First-principles data

r²SCAN predicts that Ca2P6O17 [P21] has an electron effective mass m* of 0.58 m_0.
r2SCAN+DMFT at 600 K with a fixed double counting, paramagnetic gives TcNi [P4/mmm] (double counting: fixed, kelvin: 600) a calculated paramagnetic-phase band gap from dynamical mean-field theory of 0.0 eV, a m*/m_DFT from DMFT of 1.30, a maximum persistent local magnetic moment along one axis in the paramagnetic state (DMFT) of 0.10 μB and a maximum root-mean-square z component of the instantaneous local moment in DMFT of 1.71 μB.
r²SCAN gives cadmium monosulfide [P42/mnm] a volume per atom of 26.7 A^3/atom. When CdS (F-43m) is measured, the volume is 24.81 Å³/atom (diffraction).
r²SCAN gives CaRhF6 [P312] a largest sphere-integrated spin magnetic moment of 0.58 μB.